Bi5SbWO12 (#1) by DFT-r2SCAN -> static relative permittivity 40.6
pyrochlore Gd2Hf2O7 by r²SCAN and HSE06 -> static relative permittivity 35.0
ordered Mg0.4Cd0.2Zn0.4Se (#44) by HSEsol -> static relative permittivity 8.1
Cs3LaY2S6 (Cm) by DFT-r2SCAN -> static relative permittivity 11.8
Ho3ScO6 (R-3) by DFT-r2SCAN -> static relative permittivity 12.7
Ba2In2O5 (#25) by DFT-r2SCAN -> static relative permittivity 16.4
KTaO3 (Amm2) by DFT-PBEsol -> static relative permittivity 512.0 [lab value: KTaO3 (cubic perovskite, Pm-3m): static permittivity = 4000 (ceramic, 10 K, LCR meter dielectric spectroscopy)]
HfS3 (#63) by r²SCAN and r²SCAN+rVV10 -> static relative permittivity 9.7
zircon-type LuAsO4 by DFT-r2SCAN -> static relative permittivity 9.5
K2LaYO4 (#10), +2.25% shear strain between [010] and [001] by DFT-r2SCAN -> static relative permittivity 16.1
TiPo3O8 (#206) by HSEsol -> static relative permittivity 50.2
ZnBeTe2 (#31) by r²SCAN and r²SCAN+rVV10 -> static relative permittivity 9.2
SrN (#12) by r²SCAN and HSE06 -> static relative permittivity 13.8
CsNaPH (#156), at 1 GPa by r²SCAN+D4 -> static relative permittivity 8.5
InAlSTe (Pm), -1% biaxial strain in the (001) plane by DFT-PBEsol -> static relative permittivity 22.7
GaCrTeO6 (#102) by r²SCAN+U and HSE06 -> static relative permittivity 10.9
Ba4Mn2O7 (Cmce) by r²SCAN+U and HSE06 -> static relative permittivity 15.4
Li2Pt(OH)6 (#147) by r²SCAN and r²SCAN+rVV10 -> static relative permittivity 8.2
ordered MgSn0.5Ge0.5N2 (#7) by DFT-r2SCAN -> static relative permittivity 9.2
LiYOSe (#160) by DFT-r2SCAN -> static relative permittivity 13.6
KZn2(BO3)Br2 (#155) by DFT-r2SCAN -> static relative permittivity 4.9
NaLa2TaO6 (#146) by DFT-r2SCAN -> static relative permittivity 22.6
La4Al2O9 (#14) by DFT-r2SCAN -> static relative permittivity 15.1
CsK4CuO2Se (P4/mmm), -1.5% uniaxial strain along [001] by r²SCAN+D3(BJ)-ATM -> static relative permittivity 7.7